Computed values

Formula & Symmetry & System & Theory & Remark & Result & measured \\
\hline
NiLu$_2$GeO$_6$ & R-3 & - & r2SCAN+U & - & maximum local spin magnetic moment μ$_{spin}$ within a sphere 1.70 Bohr magnetons & - \\
Ta$_2$C(01-11) deposited on InGaSb$_2$(100) [zincblende (110)] & - & - & r2SCAN+rVV10 & this method failed a lab check: work of separation & interfacial work of separation 1.77 J/m² & - \\
Fe$_{11}$CrY & Imm2 & - & r²SCAN & - & average Bader volume per Y atom 14.2 Å³; average Bader volume per Cr atom 12.3 Å³; average Bader volume per Fe atom 13.3 Å³ & - \\
Sn$_4$MgSe$_5$ & R-3m & (0001) biaxial strain, ε = +1% & LDA & - & electronic density of states near the Fermi level (within about 0.2 eV) 0.020 states/eV per atom; E$_{strained}$ − E$_{unstrained}$ 1.334 meV atom⁻¹; mean in-plane normal stress in the tension-positive convention 0.883 GPa & - \\
MoFrBr$_6$ & C2/c & - & r2SCAN+U+rVV10 & - & magnetic moment at the Mo site 1.07 Bohr magnetons & - \\
BaCu3O4 & Cmmm & +3% biaxial strain in the (010) plane & PBEsol+SOC & - & calculated band gap 0.0 eV & - \\
molybdenum phosphide & P-6m2 & - & rVV10 & - & lowest ω$_{opt}$(Γ) (< 0 if imaginary) 381.9 cm^-1 & - \\
LiNbO3-type nickel(II) titanate & - & - & r2SCAN+U & - & Néel temperature T$_N$ 19 K; T$_{ord}$ (mean field) 26 K; Curie-Weiss temperature θ$_{CW}$ -29 K; energy width of the spin-wave spectrum 7.3 meV; spin-wave velocity v$_{sw}$ (maximum) 2.7 km/s; spin-wave velocity along the slowest direction 1.6 km/s & NiTiO3 (R-3): Néel temperature 23 K; NiTiO3 (ilmenite, R-3): Curie-Weiss temperature -13 K (dc susceptibility); NiTiO3 (R-3): highest magnon energy 3.7 meV (at 2.4 K, by inelastic neutron scattering, on a single crystal) \\
stannite Cu2HgGeS4 & I-42m & -2% biaxial strain in the (100) plane & HSE & - & volume 20 Å³/atom & unstrained Cu2HgGeS4 (I-42m): volume 19.84 Å³/atom (diffraction) \\
rutile FeF2 & P42/mnm & - & PBE0 & - & aggregate shear modulus 35.1 GPa; polycrystalline Young's modulus E 94.7 GPa; isotropic transverse contraction ratio 0.349; C$_{11}$ 123 GPa; C$_{12}$ 92.8 GPa; C$_{13}$ 86.6 GPa & C11 126.5 GPa (1.5 K), C12 92.75 GPa (298 K), C13 88.81 GPa (298 K) \\
Pd$_2$ZrLuSb$_2$ & P-3m1 & - & GGA-PBEsol & - & lowest ω$_{opt}$(Γ) (< 0 if imaginary) -43.31 cm^-1 & - \\
ReCsCl$_2$F$_6$ & P2$_1$/c & - & r²SCAN & - & width of the fully spin-polarized energy window below the VBM 1.99 eV; opposite-spin conduction band edge above the CBM 0.76 eV & - \\
In$_2$Ag$_7$Sr$_3$ & R-3m & - & r²SCAN & - & Sr-4d N(E$_F$) per eV per Sr atom 0.80; Ag-4d N(E$_F$) per eV per Ag atom 0.062; In-5s N(E$_F$) per eV per In atom 0.11; In-5p N(E$_F$) per eV per In atom 0.48 & - \\
CuPd$_3$Y$_2$Si$_4$ & P-4m2 & - & r²SCAN & - & 11 component of the elastic stiffness tensor in Voigt notation 214 GPa; 12 component of the elastic stiffness tensor in Voigt notation 74.8 GPa; 13 component of the elastic stiffness tensor in Voigt notation 118 GPa; 33 component of the elastic stiffness tensor in Voigt notation 198 GPa; 44 component of the elastic stiffness tensor in Voigt notation 54.9 GPa; 66 component of the elastic stiffness tensor in Voigt notation 42.6 GPa & - \\
sulvanite copper niobium sulfide & P-43m & - & GGA-PBEsol & - & lowest ω$_{opt}$(Γ) (< 0 if imaginary) 90.72 cm^-1; average lattice thermal conductivity at 300 K 5.483 W/(m K); lattice thermal conductivity (κ$_{xx}$ + κ$_{yy}$ + κ$_{zz}$)/3 at 300 K with one isotope per element 5.544 W/(m K) & thermal conductivity 2.71 W/(m K) (polycrystal, 323 K, laser flash) \\
Ag2ReCl7 & C2/c & - & r2SCAN+rVV10 & - & magnetic moment at the Ag site -0.09 Bohr magnetons; magnetic moment at the Re site 1.41 Bohr magnetons & - \\